First-principles data

With r2SCAN+rVV10, we obtain for Ta₂NiTe₃ [P2₁/m] a crystallographic density Dx of 9.50 g/cm³, an energy relative to competing phases of 150 meV atom⁻¹, a cohesive energy of 5.11 eV per atom and a DOS at EF of 0.09 per eV per atom.
With linear response in PBEsol, we obtain for LiRhGa2 [Fm-3m] a total EPC strength of 0.73. In experiments on it, the electron–phonon coupling constant is 0.52 (polycrystal, by McMillan's formula, inverted McMillan formula from Tc and the Debye temperature).
Calculations on BaBi₂O₆ [P3̄1m] with r2SCAN yield a crystallographic density Dx of 6.87 g/cm³, an energy relative to competing phases of -20 meV atom⁻¹ and a cohesive energy of 4.12 eV per atom.
Calculations on Ba₃Ag₂Ge₂Te [R3̄m] with PBEsol yield a formation energy from the elements of -0.73 eV per atom.